Calculated properties

When Ba2Bi3 (space group Immm) is calculated with r2SCAN+rVV10, the max. phonon frequency is 110 cm⁻¹, the first moment of the normalized phonon density of states is 65 cm⁻¹, the Debye temp. (from avg. phonon frequency) is 126 K, the max. phononic bandgap width is 0 cm⁻¹, the zero-point energy is 12.2 meV/atom and the c_V(298 K) is 0.137 J/g·K.

We ran r2SCAN on Na5TlF8 (space group I-4) and found that its max. phonon frequency is 429 cm⁻¹, its highest LO phonon frequency at Γ is 429 cm⁻¹, its first moment of the normalized phonon density of states is 222 cm⁻¹, its Debye temp. (from avg. phonon frequency) is 427 K, its max. phononic bandgap width is 0 cm⁻¹ and its zero-point energy is 41.4 meV/atom.

We ran r2SCAN+rVV10 on Tl3Ca2USe6 (space group C2/m) (remark: may be too low, without LO-TO splitting) and found that its max. phonon frequency is 226 cm⁻¹.

When sigma-Ni2P2O7 (space group P21/c) is calculated with r2SCAN+U, the max. phonon frequency is 1252 cm⁻¹, the highest LO phonon frequency at Γ is 1252 cm⁻¹, the first moment of the normalized phonon density of states is 495 cm⁻¹, the Debye temp. (from avg. phonon frequency) is 949 K, the max. phononic bandgap width is 196 cm⁻¹ and the zero-point energy is 92.0 meV/atom.

We ran r2SCAN on Tl6TeO6 (space group R-3) and found that its max. phonon frequency is 634 cm⁻¹, its first moment of the normalized phonon density of states is 210 cm⁻¹, its Debye temp. (from avg. phonon frequency) is 403 K, its max. phononic bandgap width is 60 cm⁻¹, its zero-point energy is 39.1 meV/atom and its c_V(298 K) is 0.196 J/g·K.

When Ba7Fe(BO3)6 (space group R-3) is calculated with r2SCAN+U (remark: may be too low, without LO-TO splitting), the max. phonon frequency is 1260 cm⁻¹.

When antifluorite Mg2Ge (space group Fm-3m) is calculated with r2SCAN, the max. phonon frequency is 344 cm⁻¹, the highest LO phonon frequency at Γ is 270 cm⁻¹, the first moment of the normalized phonon density of states is 196 cm⁻¹, the Debye temp. (from avg. phonon frequency) is 376 K, the max. phononic bandgap width is 0 cm⁻¹ and the zero-point energy is 36.5 meV/atom. Measurements on it find a Debye temperature of 492 K (single crystal, from elastic constants).

We ran r2SCAN on CaTa2O6 (calcium metatantalate) (space group C2/m) and found that its max. phonon frequency is 890 cm⁻¹, its highest LO phonon frequency at Γ is 890 cm⁻¹, its first moment of the normalized phonon density of states is 370 cm⁻¹, its Debye temp. (from avg. phonon frequency) is 710 K, its max. phononic bandgap width is 0 cm⁻¹ and its zero-point energy is 68.8 meV/atom.

When congolite (Fe-Cl boracite) is calculated with r2SCAN+U, the max. phonon frequency is 1393 cm⁻¹, the highest LO phonon frequency at Γ is 1393 cm⁻¹, the first moment of the normalized phonon density of states is 612 cm⁻¹, the Debye temp. (from avg. phonon frequency) is 1173 K, the max. phononic bandgap width is 137 cm⁻¹ and the zero-point energy is 113.7 meV/atom.

When Cd3BeSe4 (space group P-43m) is calculated with r2SCAN+rVV10, the max. phonon frequency is 446 cm⁻¹, the highest LO phonon frequency at Γ is 446 cm⁻¹, the first moment of the normalized phonon density of states is 166 cm⁻¹, the Debye temp. (from avg. phonon frequency) is 318 K, the max. phononic bandgap width is 199 cm⁻¹ and the zero-point energy is 30.8 meV/atom.

We ran r2SCAN+rVV10 on Cu2GaAlTe4 (space group I-42m) and found that its max. phonon frequency is 333 cm⁻¹, its highest LO phonon frequency at Γ is 333 cm⁻¹, its first moment of the normalized phonon density of states is 147 cm⁻¹, its Debye temp. (from avg. phonon frequency) is 282 K, its max. phononic bandgap width is 77 cm⁻¹ and its zero-point energy is 27.3 meV/atom.

When 2H-LiNbS2 is calculated with r2SCAN, the max. phonon frequency is 460 cm⁻¹, the first moment of the normalized phonon density of states is 275 cm⁻¹, the Debye temp. (from avg. phonon frequency) is 527 K, the max. phononic bandgap width is 0 cm⁻¹, the zero-point energy is 51.1 meV/atom and the c_V(298 K) is 0.522 J/g·K.

When Cu6WSiS8 (space group P63mc) is calculated with r2SCAN, the max. phonon frequency is 512 cm⁻¹, the first moment of the normalized phonon density of states is 225 cm⁻¹, the Debye temp. (from avg. phonon frequency) is 432 K, the max. phononic bandgap width is 51 cm⁻¹, the zero-point energy is 41.9 meV/atom and the c_V(298 K) is 0.417 J/g·K.

We ran r2SCAN on IrF4 (iridium(IV) fluoride) (space group Fdd2) and found that its max. phonon frequency is 703 cm⁻¹, its highest LO phonon frequency at Γ is 703 cm⁻¹, its first moment of the normalized phonon density of states is 314 cm⁻¹, its Debye temp. (from avg. phonon frequency) is 602 K, its max. phononic bandgap width is 98 cm⁻¹ and its zero-point energy is 58.4 meV/atom.

When hexagonal Y2O2S (space group P-3m1) is calculated with r2SCAN, the max. phonon frequency is 571 cm⁻¹, the highest LO phonon frequency at Γ is 570 cm⁻¹, the first moment of the normalized phonon density of states is 288 cm⁻¹, the Debye temp. (from avg. phonon frequency) is 552 K, the max. phononic bandgap width is 0 cm⁻¹ and the zero-point energy is 53.6 meV/atom.

We ran r2SCAN on lithium niobate-type zinc metagermanate and found that its max. phonon frequency is 751 cm⁻¹, its first moment of the normalized phonon density of states is 380 cm⁻¹, its Debye temp. (from avg. phonon frequency) is 730 K, its max. phononic bandgap width is 19 cm⁻¹, its zero-point energy is 70.8 meV/atom and its c_V(298 K) is 0.499 J/g·K.

We ran r2SCAN on YSc3S6 (space group P21/m) and found that its max. phonon frequency is 408 cm⁻¹, its highest LO phonon frequency at Γ is 408 cm⁻¹, its first moment of the normalized phonon density of states is 220 cm⁻¹, its Debye temp. (from avg. phonon frequency) is 422 K, its max. phononic bandgap width is 0 cm⁻¹ and its zero-point energy is 40.9 meV/atom.

When enargite Cu3AsS4 is calculated with r2SCAN (remark: may be too low, without LO-TO splitting), the max. phonon frequency is 361 cm⁻¹.

We ran r2SCAN+U on PbMn2SnO8 (space group Cmmm) and found that its max. phonon frequency is 772 cm⁻¹, its first moment of the normalized phonon density of states is 381 cm⁻¹, its Debye temp. (from avg. phonon frequency) is 731 K, its max. phononic bandgap width is 0 cm⁻¹, its zero-point energy is 70.9 meV/atom and its c_V(298 K) is 0.394 J/g·K.

We ran r2SCAN on MgTa2O6 (magnesium ditantalate) (space group Pmn21) and found that its max. phonon frequency is 939 cm⁻¹, its highest LO phonon frequency at Γ is 939 cm⁻¹, its first moment of the normalized phonon density of states is 374 cm⁻¹, its Debye temp. (from avg. phonon frequency) is 717 K, its max. phononic bandgap width is 151 cm⁻¹ and its zero-point energy is 69.5 meV/atom.

We ran r2SCAN on MgZnNI (space group Pnma) and found that its max. phonon frequency is 739 cm⁻¹, its highest LO phonon frequency at Γ is 739 cm⁻¹, its first moment of the normalized phonon density of states is 257 cm⁻¹, its Debye temp. (from avg. phonon frequency) is 492 K, its max. phononic bandgap width is 89 cm⁻¹ and its zero-point energy is 47.7 meV/atom.

We ran r2SCAN on Y2Ag2SeS3 (space group Cm) and found that its max. phonon frequency is 319 cm⁻¹, its highest LO phonon frequency at Γ is 319 cm⁻¹, its first moment of the normalized phonon density of states is 154 cm⁻¹, its Debye temp. (from avg. phonon frequency) is 295 K, its max. phononic bandgap width is 0 cm⁻¹ and its zero-point energy is 28.6 meV/atom.

We ran r2SCAN on Pt2CuIn (space group P4/mmm) and found that its max. phonon frequency is 217 cm⁻¹, its first moment of the normalized phonon density of states is 124 cm⁻¹, its Debye temp. (from avg. phonon frequency) is 237 K, its max. phononic bandgap width is 0 cm⁻¹, its zero-point energy is 23.0 meV/atom and its c_V(298 K) is 0.170 J/g·K.

We ran r2SCAN+U on Be3Mn4Si3O12S (space group P-43n) and found that its max. phonon frequency is 1023 cm⁻¹, its first moment of the normalized phonon density of states is 480 cm⁻¹, its Debye temp. (from avg. phonon frequency) is 920 K, its max. phononic bandgap width is 84 cm⁻¹, its zero-point energy is 89.2 meV/atom and its c_V(298 K) is 0.673 J/g·K.

When Mg2SeBr2 (space group R-3m) is calculated with r2SCAN+rVV10, the max. phonon frequency is 338 cm⁻¹, the first moment of the normalized phonon density of states is 158 cm⁻¹, the Debye temp. (from avg. phonon frequency) is 303 K, the max. phononic bandgap width is 24 cm⁻¹, the zero-point energy is 29.4 meV/atom and the c_V(298 K) is 0.410 J/g·K.

We ran r2SCAN on rock-salt tin monoarsenide and found that its max. phonon frequency is 159 cm⁻¹, its first moment of the normalized phonon density of states is 109 cm⁻¹, its Debye temp. (from avg. phonon frequency) is 210 K, its max. phononic bandgap width is 0 cm⁻¹, its zero-point energy is 20.4 meV/atom and its c_V(298 K) is 0.251 J/g·K. In the lab, SnAs (Fm-3m) shows a Debye temperature of 235 K (calorimetric).

When ordered MgSe0.2S0.8 (space group I4/mmm) is calculated with r2SCAN, the max. phonon frequency is 406 cm⁻¹, the highest LO phonon frequency at Γ is 406 cm⁻¹, the first moment of the normalized phonon density of states is 213 cm⁻¹, the Debye temp. (from avg. phonon frequency) is 409 K, the max. phononic bandgap width is 0 cm⁻¹ and the zero-point energy is 39.6 meV/atom.

When LiSrSb (space group Pnma) is calculated with r2SCAN+rVV10, the max. phonon frequency is 351 cm⁻¹, the highest LO phonon frequency at Γ is 349 cm⁻¹, the first moment of the normalized phonon density of states is 165 cm⁻¹, the Debye temp. (from avg. phonon frequency) is 316 K, the max. phononic bandgap width is 73 cm⁻¹ and the zero-point energy is 30.6 meV/atom.

We ran r2SCAN on Cu2BeGeSe4 (space group I-42m) (remark: may be too low, without LO-TO splitting) and found that its max. phonon frequency is 495 cm⁻¹.

When ordered BeTe0.6Se0.4 (space group I-4m2) is calculated with r2SCAN, the max. phonon frequency is 565 cm⁻¹, the first moment of the normalized phonon density of states is 294 cm⁻¹, the Debye temp. (from avg. phonon frequency) is 565 K, the max. phononic bandgap width is 178 cm⁻¹, the zero-point energy is 54.7 meV/atom and the c_V(298 K) is 0.348 J/g·K.

When NaBa3SbO6 (space group R-3c) is calculated with r2SCAN, the max. phonon frequency is 615 cm⁻¹, the first moment of the normalized phonon density of states is 268 cm⁻¹, the Debye temp. (from avg. phonon frequency) is 514 K, the max. phononic bandgap width is 27 cm⁻¹, the zero-point energy is 49.8 meV/atom and the c_V(298 K) is 0.356 J/g·K.

We ran r2SCAN on Nd3BeCrS7 (space group P63) and found that its max. phonon frequency is 548 cm⁻¹, its highest LO phonon frequency at Γ is 539 cm⁻¹, its first moment of the normalized phonon density of states is 225 cm⁻¹, its Debye temp. (from avg. phonon frequency) is 431 K, its max. phononic bandgap width is 139 cm⁻¹ and its zero-point energy is 41.8 meV/atom.